In the lab, unstrained MnB (Cmcm) shows a saturation moment per atom of 0.77 μB (10 K, vibrating-sample magnetometry). HISS predicts that MnB (Cmcm, #63) ((010) in-plane biaxial strain of +0.8%) has a net moment of 1.36 μB/atom.
r2SCAN+rVV10 predicts that KAuSe2 (P4/mbm) (at 600 K) has a lattice thermal conductivity (a) of 0.43 W/(m K), a lattice thermal conductivity (b) of 0.43 W/(m K) and a lattice thermal conductivity (c) of 3.5 W/(m K).
r²SCAN gives HfRh/Ge(110) an interface energy of 0.27 J/m².
PBEsol+DMFT gives Ta2V4N3 (C2/m, #12) a largest lasting moment of a d shell in the paramagnet of 0.172 μB, a largest instantaneous moment of a d shell of 1.822 μB and a mass enhancement of the quasiparticles of 1.276.
r²SCAN predicts that CuF3 (Im-3, #204) has a largest spin moment within a sphere of 1.11 μB and a best other order less best altermagnet of -66 meV per magnetic atom.
r²SCAN predicts that Co6Sn5Al (Cmmm, #65) ((010) in-plane biaxial strain of +2.4%) has a net moment of 0.45 μB/atom.
r²SCAN gives NiIrVS4 (Imma) a net moment of 0.05 μB/atom.
r²SCAN predicts that Ca6Al7O16 (I-43d, #220) has a vibrational free energy (50 K) of 76 meV/atom, a vibrational free energy (100 K) of 75 meV/atom, a vibrational free energy (200 K) of 67 meV/atom, a vibrational free energy (298 K) of 53 meV/atom, a vibrational free energy (600 K) of -25 meV/atom and a vibrational free energy (1000 K) of -182 meV/atom.
HSE12s+SOC predicts that Nb6PtAg (Pm-3, #200) has a computed band gap of 0.00 eV.
r2SCAN+rVV10 predicts that C22H22CoN8O6S2 (P-1, #2) has a magnetisation of 0.056 T.
r²SCAN predicts that Sr2YHfO6 (P2_1/c, #14) has an elastic constant (C44) of 61.1 GPa, an elastic constant (C55) of 52.2 GPa, an elastic constant (C66) of 66.4 GPa, an elastic constant (C15) of -1.3 GPa, an elastic constant (C25) of 7.0 GPa and an elastic constant (C35) of -5.9 GPa.
r2SCAN+rVV10 predicts that tetragonal CsAuCl3 perovskite has a field gradient Vzz (Cs) of 0.49 ×10²¹ V/m², a field gradient's asymmetry (Cs) of 0.00, a quadrupole coupling size (Cs) of 0.041 MHz and a highest NQR line (Cs) of 0.009 MHz.
HSE12 predicts that PuNTe (P4/nmm) (+3% biaxial strain in the (001) plane) has a net moment of 1.15 μB/atom.
HSE gives the point defect P_As in half-Heusler TiIrAs (site fraction 1/16) a computed widest gap near the Fermi level of 1.584 eV and a computed gap between filled and empty levels of 1.584 eV.
r²SCAN predicts that CaScIrO6 (P-31c) has a vibrational free energy (50 K) of 65 meV/atom, a vibrational free energy (100 K) of 64 meV/atom, a vibrational free energy (200 K) of 54 meV/atom, a vibrational free energy (298 K) of 38 meV/atom, a vibrational free energy (600 K) of -50 meV/atom and a vibrational free energy (1000 K) of -221 meV/atom.
r2SCAN+rVV10 predicts that Ba2Mg2P3 (C2/m, #12) (at T = 300 K) has a frequency below which heat is carried (50%) of 42 cm-1 and a frequency below which heat is carried (90%) of 159 cm-1.
r²SCAN gives BaIn4Sn3 (P4/mmm, #123) a mean Bader basin volume (Ba) of 31.0 Å³, a mean Bader basin volume (In) of 29.3 Å³ and a mean Bader basin volume (Sn) of 33.0 Å³.
r2SCAN+U predicts that Na2LaCeF8 (I-4m2, #119) has a site moments (Ce) of 0.95 μB.
r2SCAN+rVV10 gives Ba2BiAt (R-3m, #166) a gap slope with pressure of -120 meV/GPa, a computed gap slope with log volume of 2.60 eV, a computed least direct gap slope with log volume of 2.44 eV and a hydrostatic bulk modulus of 21.6 GPa.
r2SCAN with HSE06 band edges predicts that the point defect Cl_O in YBiO3 (R3c, #161) (Δμ at the growth limit of lowest defect ΔHf) (remark: further charges may be stable) has a formation energy with Fermi level at valence band top (charge +1) of 0.14 eV.
r²SCAN predicts that TaNiP(001) (Pnma, #62) (terminated by Ta over P) has a work function of 4.08 eV.
r2SCAN+rVV10 gives Ba4AuBi2 (R-3m) a permittivity at 633 nm (ε1) of 12 and a permittivity at 633 nm (ε2) of 6.4.
r²SCAN gives ThRh3Zn2 (P-3m1, #164) a mean energy of a set of vacancies of 0.66 eV.
r²SCAN gives Ba12PbZn12ZrS28(121) (I4/m, #87) a surface energy of 0.51 J/m2.